Calcium's electron affinity is 0.025 eV.

The electron affinity of cadmium is not positive, as its atom forms no stable anion.

The electron affinity of osmium is 1.08 eV.